Within r2SCAN+rVV10 shifted to the HSE06 gap, triclinic CoAu₂(CN)₈·8H₂O (P-1) is found to have an optical absorption edge at 1 μm⁻¹ (direct transitions only) of 4.41 eV, a calculated offset of the absorption onset above the band gap of 0.37 eV, an optical absorption edge at 10 μm⁻¹ (direct transitions only) of 6.49 eV, an α_direct at λ = 589 nm of 0.00 per μm and a theoretical maximum power conversion efficiency of a 0.5 μm thick solar cell from direct absorption of 0.0 %.

Within MACE-MPA-0 (machine-learned potential), tetragonal La₂Cu₂Se₅ (P4₂/m) is found to have an enthalpy of formation of -1.13 eV atom⁻¹.

Within DFT (r2SCAN), rhombohedral La₄MgZn₂Al (R-3m) is found to have a shortest La–Al bond length of 3.21 Å, a shortest La–Zn bond length of 3.23 Å and a shortest La–Mg bond length of 3.35 Å.

orthorhombic Ge₇C (Pmm2) was studied in GFN1-xTB (tight binding), where its mean density of states in a window of roughly ±0.2 eV centred on EF equals 0.059 states/eV per atom.

monoclinic Ag₃SeAt (P2₁) was studied in r2SCAN+rVV10, where its shortest Ag–Se bond length equals 2.60 Å and its shortest Ag–At bond length equals 2.96 Å.

Within LDA+U, tetragonal Cd₂CuZnO₄ (P-42m) (remark: doubtful: the cell and its end members may not have kept one structure) is found to have an energy of mixing ΔE_mix (reference states: Cd₃ZnO₄ and Cu₃ZnO₄, both in space group P-43m) of 3.181 meV atom⁻¹.

the GaAs₁₋ₓPₓ (x = 0.125)–Si₁₋ₓGeₓ (x = 0.875) heterointerface on a (110) GaAs₀.₂₅P₀.₇₅ substrate was studied in HSE06 + spin-orbit coupling (remark: this method failed a lab check: barrier for electrons), where its conduction-band edge of Si₀.₁₂₅Ge₀.₈₇₅ above that of GaAs₀.₈₇₅P₀.₁₂₅ equals -0.361 eV.

Within DFT (r2SCAN), orthorhombic FeRh₄Ir (Pmmm) is found to have a cell volume per atom of 13.6 Å³ per atom.

B19 AuCd (Pmma) was studied in DFT (r2SCAN), where its Au 5d orbital occupancy per atom equals 9.8, its gold 5d band centre (filled states only, Fermi level at zero) equals -4.69 eV, its Cd 4d orbital occupancy per atom equals 10 and its cadmium 4d band centre (filled states only, Fermi level at zero) equals -9.42 eV.

Within DFT (r2SCAN), monoclinic In₃Sc₂N₅ (C2/m) is found to have a me* of 0.20 mₑ.

Experimentally, BaCO3 (Pnma) has a volume of 15.19 Å³/atom (diffraction). orthorhombic BaCO₃ (Imm2) was studied in r2SCAN+D3(BJ), where its cell volume per atom equals 15.9 Å³ per atom.

orthorhombic NO₃Br (P2₁2₁2₁) was studied in r2SCAN + spin-orbit coupling, where its bandgap (r2SCAN, SOC included) equals 2.44 eV.

Within r2SCAN+rVV10, TaMo2Te6 (C2/m) is found to have a single-crystal elastic constant C44 of 33.8 GPa, a single-crystal elastic constant C55 of 14.5 GPa, a single-crystal elastic constant C66 of 22.2 GPa, a single-crystal elastic constant C15 of 2.9 GPa, a single-crystal elastic constant C25 of 1.5 GPa and a single-crystal elastic constant C35 of 28.7 GPa.

As measured, SnO (P4/nmm) has a surface ionisation energy of 4.65 eV (film, p-type, measured in air, photoelectron spectroscopy in air). The (010) facet of orthorhombic SnO (Pmn2₁) was studied in r2SCAN+rVV10, where its VBM depth below vacuum equals 5.24 eV.

Within hybrid DFT (HSE06), orthorhombic Ba₂InSbSe₅ (Cmc2₁) is found to have an enthalpy of formation of -1.32 eV atom⁻¹.

Within DFT (r2SCAN), trigonal Y₃ScAl₈ (P3m1) is found to have an unscreened intraband plasma energy of 3.84 eV, a lowest of the three principal unscreened plasma energies of 3.71 eV, a first (lowest) plasmon energy of 14.53 eV, a solar-weighted absorptance of an optically thick sample of 41 %, a T_lum (film thickness 10 nm) of 18 % and a spectral width of the hyperbolic regime of 0.00 eV.

Ba5Ag2Ga (I4/mcm) was studied in DFT (r2SCAN), where its average Bader charge of Ba equals 0.94 e, its average Bader charge of Ag equals -1.28 e and its average Bader charge of Ga equals -2.06 e.

Within DFT (r2SCAN), the 119Sn Mössbauer spectrum of AlSnSbO6 (P-31c) is found to have a Sn IS vs. CaSnO₃ or SnO₂ of -0.02 mm/s, an electric quadrupole splitting at the tin nucleus of 0.08 mm/s, an electric field gradient Vzz at Sn of -1.01 ×10²¹ V/m² and a tin electric field gradient (EFG) asymmetry parameter of 0.00.

Within r2SCAN with HSE06's shift, amorphous As35Ge13Se52 (remark: a learned potential made the glass) is found to have an index of refraction at 1550 nm of 2.833.

tetragonal TaVNbRu (P4mm) (in the unit cell of TaVMoRu) was studied in MACE-MPA-0 (machine-learned potential), where its wavenumber of the lowest-lying optical phonon at the Brillouin zone centre (negative if imaginary) equals 140.4 cm^-1.

trigonal ZnCoIrO₆ (P-31c) was studied in r2SCAN+U, where its electric field gradient Vzz at O equals -5.73 ×10²¹ V/m², its oxygen electric field gradient (EFG) asymmetry parameter equals 0.39, its O NQCC (absolute value) equals 3.55 MHz and its highest NQR transition frequency for O equals 1.03 MHz.

As measured, P (Cmce) has a linear thermal expansion coefficient of 8.47 10⁻⁶/K (A17 orthorhombic, 298 to 750 K, synchrotron powder XRD) and a linear thermal expansion coefficient of 6.72 10⁻⁶/K (A17 orthorhombic, along c, 298 to 750 K, synchrotron powder XRD). black P (Cmce) was studied in r2SCAN+rVV10, where its linear thermal expansion coefficient αa at 300 K equals 4.4 10⁻⁶/K, its thermal expansion coefficient along the b axis at 300 K equals 9.7 10⁻⁶/K and its lattice thermal expansion coefficient (1/c)(dc/dT) at 300 K equals 8.0 10⁻⁶/K.

Within r2SCAN+rVV10, monoclinic C₅H₁₁NO₅ (Cc) is found to have an E_above_hull of 112 meV atom⁻¹, a cohesive energy of the solid of 4.44 eV atom⁻¹ and a theoretical density of 1.57 g cm⁻³.

In the lab, Sn2P2S6 (Pc) shows a refractive index of 2.8 (single crystal, at 1313 nm). Within r2SCAN+rVV10 shifted to the HSE06 gap, monoclinic Sn₂P₂S₆ (C2/m) is found to have a long-wavelength index of refraction of 2.67, a high-frequency dielectric constant ε∞ of 7.16, an index of refraction at 589 nm of 2.96, a birefringence Δn at long wavelengths of 0.376, a Δn at 589 nm of 0.500 and an optical absorption edge at 1 μm⁻¹ (direct transitions only) of 2.40 eV.

tetragonal Ag₄ZrSe₄ (I-42m) was studied in r2SCAN + spin-orbit coupling, where its intrinsic a-axis conductivity per unit relaxation time (σa/τ) at T = 900 K equals 0.0022 ×10¹⁸ per Ω m s and its relaxation-time-normalized electrical conductivity of the undoped crystal parallel to the c axis at 900 K equals 0.0015 ×10¹⁸ per Ω m s.

Within r2SCAN+rVV10, monoclinic C₅H₁₁CuNO₇S (P2₁) is found to have a single-crystal elastic constant C44 of 12.5 GPa, a single-crystal elastic constant C55 of 3.0 GPa, a single-crystal elastic constant C66 of 6.1 GPa, a single-crystal elastic constant C15 of -0.5 GPa, a single-crystal elastic constant C25 of 1.9 GPa and a single-crystal elastic constant C35 of 0.6 GPa.

Within HSE06 + spin-orbit coupling, monoclinic CsAg₃S₂ (C2/m) is found to have a Seebeck coefficient α without doping (second most conductive axis, T = 900 K) of -736 uV/K and a Seebeck coefficient α without doping (third most conductive axis, T = 900 K) of -663 uV/K.

MgCoO3 (Pnma) was studied in r2SCAN+U, where its Co NQCC (absolute value) equals 139 MHz and its highest NQR transition frequency for Co equals 29.4 MHz.

hexagonal Cs₂CO₃ (P6₃/mmc) was studied in DFT (r2SCAN), where its electric field gradient Vzz at C equals 3.08 ×10²¹ V/m², its carbon electric field gradient (EFG) asymmetry parameter equals 0.00, its electric field gradient Vzz at O equals -12.0 ×10²¹ V/m², its oxygen electric field gradient (EFG) asymmetry parameter equals 0.96, its O NQCC (absolute value) equals 7.42 MHz and its highest NQR transition frequency for O equals 1.98 MHz.

cubic Zn₄Be₃Si₃O₁₂S (P-43n) was studied in DFT (r2SCAN) (remark: signs depend on the cell's orientation), where its lattice contribution to the linear electro-optic coefficient r41 equals 0.65 pm/V.

Within r2SCAN+rVV10 with HSE06 band edges, a substitutional Pb impurity at the Bi site (PbBi) in tetragonal BiOCl (P4/nmm) (at the chemical potential limit most favorable to the defect) is found to have a defect formation energy ΔHD,q (q = 0, EF = EV) of 1.13 eV and a defect formation energy ΔHD,q (q = -1, EF = EV) of 2.06 eV.

Within hybrid DFT (HSE06), Ni3Sn(PO4)4 (Pm) is found to have a magnitude of the largest Ni magnetic moment within atomic spheres of 1.70 μB and a magnitude of the largest O magnetic moment within atomic spheres of 0.15 μB.